Computed values

When hexagonal FeGe (P6/mmm) is calculated with DFT (r2SCAN), the bulk modulus is 116 GPa. When it is measured, the bulk modulus is 135 GPa (hexagonal kagome parent cell, single crystal, high-pressure single-crystal XRD).
We ran RPBE on Co₃CeB₂ (No. 191) and found that its net magnetic moment is 0.00 μB/atom.